Computed values

Ti₂Cu₂Ga [P4/mbm] by r²SCAN → atomic volume 14.5 Å^3/atom
V₄Co₃Pd₃ [Pm] by PET-OMat-S (machine-learned potential) → atomic volume 13.1 Å^3/atom
Mg₂VO₃ [Immm] by r2SCAN+U → atomic volume 9.6 Å^3/atom
Zr0.5Y0.5IrSi [Pnma], random alloy by r²SCAN → atomic volume 16.9 Å^3/atom
RhSn [Pnma], -2.4% biaxial strain in the (100) plane by r²SCAN → atomic volume 18.4 Å^3/atom; vs expt.: unstrained RhSn (P213): volume = 16.92 Å³/atom (diffraction)
Au₃AlGa₂O₆ [C2/m] by MS-PBEl → atomic volume 11.9 Å^3/atom
LiO₂Cl [Cmcm], at 2 GPa by rVV10 → atomic volume 12.9 Å^3/atom; vs expt.: LiO2Cl (P42/ncm) at ambient pressure: volume = 14.35 Å³/atom (293 K, diffraction)
In₃AlN₂As₂ [Pmm2] by PET-MAD-S 1.6 (machine-learned potential) → atomic volume 19.8 Å^3/atom